- GdAgGe in P$\bar{6}$2m, hexagonal: r²SCAN+rVV10 cohesion energy 4.53 eV atom⁻¹
- HfSn in P2$_{1}$3, cubic: r²SCAN intensity reflection coefficient at 450 nm 42 %, intensity reflection coefficient at 550 nm 44 %, intensity reflection coefficient at 633 nm 47 %, intensity reflection coefficient at 650 nm 47 %
- EuAg$_{5}$In in Pnma, orthorhombic: r²SCAN cell volume per atom 21 Å3/atom [experiment: volume 21.03 Å³/atom (296 K, diffraction)]
- ZrCuSiAs-type LaZnAsO in P4/nmm, tetragonal: r²SCAN phonon thermal conductivity κ$_{ph}$ in the direction where it is highest, from the Boltzmann equation with r2SCAN at 300 K 7.67 W/(m·K)
- MgSrPdAg in R3m, rhombohedral: SevenNet-0 (machine-learned potential) elastic stiffness c44 14.17 GPa, isotropic Poisson ratio (VRH) 0.314, polycrystalline longitudinal sound velocity 3.545 km s⁻¹, transverse acoustic velocity v$_{T}$ in polycrystalline form 1.847 km s⁻¹, Debye temperature (elastic) 210.0 K
- RaSrI4 in R-3m: r²SCAN+rVV10 electron DOS mass m$_{de}$ 1.1 m_e, conduction-band effective DOS at 300 K 3.1e+19 cm^-3, energy separation between the two lowest conduction bands 1.01 eV, hole eff. mass 0.80 m_e, hole DOS mass m$_{dh}$ 2.6 m_e, N$_{v}$ at 300 K 1.1e+20 cm^-3
- ZrCoRhGa in F$\bar{4}$3m, cubic: r²SCAN DOS at E$_{F}$ 0.30 per eV per atom
- BaRh in R-3m: r²SCAN+rVV10 m(Rh) 0.51 μB
- Tl2PuTe3 in C2/m: r²SCAN+rVV10 PDOS(E$_{F}$) of thallium 6s orbitals per eV per atom of Tl 0.16, PDOS(E$_{F}$) of thallium 6p orbitals per eV per atom of Tl 0.032, PDOS(E$_{F}$) of plutonium 6d orbitals per eV per atom of Pu 0.17, PDOS(E$_{F}$) of plutonium 5f orbitals per eV per atom of Pu 2.32, PDOS(E$_{F}$) of tellurium 5s orbitals per eV per atom of Te 0.004, PDOS(E$_{F}$) of tellurium 5p orbitals per eV per atom of Te 0.25
- CdIn$_{2}$GeAs$_{4}$ (102) surface in I$\bar{4}$2m, tetragonal: RPBE RPBE ΔE$_{ads}$(*H) 0.11 eV, E$_{ads}$ of OH (RPBE) 0.20 eV, E$_{ads}$(H) − E$_{ads}$(OH) (RPBE) -0.09 eV
- Cs$_{3}$Sr$_{2}$CaF$_{9}$ in P$\bar{3}$m1, trigonal: r²SCAN cell volume per atom 20 Å3/atom
- cubic ZrO2 in Fm-3m: B3LYP theoretical minimum direct energy gap 5.66 eV [experiment: ZrO2 (monoclinic, P21/c): smallest direct gap 5.3 eV (electron energy loss spectroscopy)]
- C$_{8}$H$_{6}$ClNO$_{2}$ in P2$_{1}$2$_{1}$2$_{1}$, orthorhombic: r²SCAN+rVV10 conduction-band effective mass 7.50 m_e
- Ti$_{3}$SiN$_{2}$ in P6$_{3}$/mmc, hexagonal, wavelength: 633, thickness: 10: PBEsol ⟨σ$_{abs}$⟩/V over the 400–700 nm band for a small sphere in H₂O 18.3 μm² per μm³, ⟨σ$_{abs}$⟩/V over the 700–1350 nm band for a small sphere in H₂O 2.7 μm² per μm³, average interband ε$_{2}$ from 800 to 2500 nm 58.4
- Sc$_{2}$Rh$_{4}$O$_{9}$ in P$\bar{3}$c1, trigonal: r²SCAN enthalpy of formation -1.8 eV atom⁻¹
- Na$_{2}$LiScF$_{6}$ in P2$_{1}$/c, monoclinic: r²SCAN shifted to the HSE06 gap absorption threshold for vertical transitions at α = 1 μm⁻¹ 9.72 eV, theoretical E$_{onset}$ − E$_{g}$ 0.01 eV, absorption threshold for vertical transitions at α = 10 μm⁻¹ 9.76 eV, linear absorption coefficient (direct transitions, 589 nm) 0.00 per μm, maximum theoretical PV efficiency for a 0.5-micrometer-thick absorber (direct absorption only) 0.0 %